Calculated properties

* KLaWH₉ [P-6m2]: a learned potential, which relaxed it where DFT didn't volume after relaxation with a machine-learning potential only 11.32 Å^3/atom, MLIP formation energy of the MLIP-relaxed structure -0.209 eV per atom, MLIP hull distance at the MLIP-optimized geometry 72 meV atom⁻¹
* BaCu₂Te₂ [I4/mmm]: r2SCAN crystallographic density D_x 6.67 g/cc, E_compound − E_competing phases 78 meV atom⁻¹, E_coh per atom 3.69 eV per atom
* Ga3P2As [I-4m2]: PET-OMAD-S (machine-learned potential) Hill shear modulus 42.63 GPa, polycrystalline Young's modulus (Hill) 107.1 GPa, stiffness matrix element C11 138.0 GPa, stiffness matrix element C12 27.47 GPa, stiffness matrix element C13 54.22 GPa, stiffness matrix element C33 110.9 GPa
* Ru₂PtNi [P3m1]: PET-OMat-S (machine-learned potential) (remark: without LO-TO splitting) highest phonon wavenumber at q = 0 (without LO–TO splitting) 271 cm^-1
* NiO₂ (nickel dioxide), 2D sheet, in-plane strain: -1.5%, biaxial: PW91 E_vac − E_CBM 6.88 eV
* rhombohedral BTO, at a pressure of 5 GPa: PBEsol lowest zone-center optical phonon frequency (negative if imaginary) 130.8 cm^-1
* Bi₂O₂Se (bismuth oxyselenide) [I4/mmm]: PBEsol m_h* (harmonic average over directions) 0.475 m₀ [experimental value: hole mass 0.3 m_e (single crystal, transverse, ARPES)]
* antifluorite Rb2S [Fm-3m], +1.5% uniaxial strain along [001]: PBEsol m_e* 0.34 m₀